First-principles data

PBEsol+DMFT predicts that Al$_{2}$NiRu$_{4}$W (R$\bar{3}$m) has a Sommerfeld coefficient of 16.144 mJ/(mol K²).

r²SCAN gives Sr6Au5P (Immm) a convex hull distance ΔE$_{hull}$ of 67 meV atom⁻¹, an E$_{coh}$ of 3.45 eV per atom, a DOS at the Fermi level of 0.47 per eV per atom, a γ$_{bare}$ of 13.4 mJ/(mol K²), a calculated density of 7.81 g/cm³ and a ΔH$_{f}$ (incl. SOC) of -0.839 eV per atom.

r²SCAN+rVV10 gives amorphous C-H (44 at.% H, balance C, 2.308 g/cm3) (remark: a learned potential made the glass; the glass is under strong stress) a vibrational entropy at 300 K of 0.433 k_B per atom and an E$_{ZPE}$ of 244 meV atom⁻¹.

a learned potential, quasi-harmonic to first order, at constant pressure, without any electrons' part, on a structure that the potential relaxed and DFT didn't predicts that Zr$_{26}$YP$_{27}$ (Fm$\bar{3}$m) has a constant-pressure heat capacity at 300 K from a machine-learning potential of 1210 J/(mol K).

As measured, PtSc (Pm-3m) has a Sommerfeld coefficient of 2.64 mJ/(mol K²) (CsCl type) and a formation enthalpy of -209.6 kJ/mol. r²SCAN gives CsCl-type PtSc a convex hull distance ΔE$_{hull}$ of 15 meV atom⁻¹, an E$_{coh}$ of 6.16 eV per atom, a DOS at the Fermi level of 0.54 per eV per atom, a γ$_{bare}$ of 2.56 mJ/(mol K²), a calculated density of 11.25 g/cm³ and a ΔH$_{f}$ (incl. SOC) of -1.278 eV per atom.

PBEsol+DMFT predicts that dysprosium iron boride (DyFe₃B₂) (P6/mmm, No. 191) has a Sommerfeld coefficient of 27.486 mJ/(mol K²).

r²SCAN+U gives BaYCoMnO5 (Cm) a convex hull distance ΔE$_{hull}$ of 39 meV atom⁻¹, a DOS at the Fermi level of 0.11 per eV per atom, a γ$_{bare}$ of 2.34 mJ/(mol K²) and a calculated density of 6.05 g/cm³.

r²SCAN predicts that titanium tantalum gallium carbide (Ti₂TaGaC₂) (P6₃/mmc, No. 194) has a convex hull distance ΔE$_{hull}$ of 0.0 meV atom⁻¹, an E$_{coh}$ of 6.78 eV per atom, a DOS at the Fermi level of 0.35 per eV per atom, a γ$_{bare}$ of 4.98 mJ/(mol K²), a calculated density of 8.03 g/cm³ and a ΔH$_{f}$ (incl. SOC) of -0.877 eV per atom.

PBEsol+DMFT predicts that OsMn$_{4}$Ge (Cmmm) has a Sommerfeld coefficient of 62.88 mJ/(mol K²).

PBEsol+DMFT predicts that PtCo$_{6}$Rh (P4/mmm) has a Sommerfeld coefficient of 102.80 mJ/(mol K²).

PBEsol+DMFT predicts that Ni$_{2}$N (Pbcn) has a Sommerfeld coefficient of 8.832 mJ/(mol K²).

r²SCAN predicts that Pd$_{4}$Ag$_{3}$SrO$_{12}$ (Im$\bar{3}$) has a convex hull distance ΔE$_{hull}$ of 30 meV atom⁻¹, an E$_{coh}$ of 3.72 eV per atom, a DOS at the Fermi level of 0.41 per eV per atom, a γ$_{bare}$ of 19.4 mJ/(mol K²) and a calculated density of 7.50 g/cm³.

PBEsol+DMFT predicts that VMo$_{2}$Se$_{2}$Te$_{4}$ (P3m1) ((0001) biaxial strain, ε$_{∥}$ = +2%, ε$_{⊥}$ = 0) has a Sommerfeld coefficient of 25.650 mJ/(mol K²).

r²SCAN predicts that Gd2ThP3 (Immm) has a convex hull distance ΔE$_{hull}$ of 0.0 meV atom⁻¹, an E$_{coh}$ of 5.82 eV per atom, a DOS at the Fermi level of 0.28 per eV per atom, a γ$_{bare}$ of 3.90 mJ/(mol K²), a calculated density of 7.30 g/cm³ and a ΔH$_{f}$ (incl. SOC) of -1.797 eV per atom.

r²SCAN gives Zn$_{9}$Pd$_{2}$Ca$_{3}$ (Immm) a convex hull distance ΔE$_{hull}$ of 20 meV atom⁻¹, an E$_{coh}$ of 2.38 eV per atom, a DOS at the Fermi level of 0.40 per eV per atom, a γ$_{bare}$ of 13.3 mJ/(mol K²) and a calculated density of 6.09 g/cm³.

r²SCAN predicts that Am$_{2}$CeO$_{6}$ (P$\bar{3}$m1) has a convex hull distance ΔE$_{hull}$ of 11 meV atom⁻¹, an E$_{coh}$ of 6.13 eV per atom, a DOS at the Fermi level of 0.58 per eV per atom, a γ$_{bare}$ of 12.24 mJ/(mol K²), a calculated density of 10.15 g/cm³ and a ΔH$_{f}$ (incl. SOC) of -3.373 eV per atom.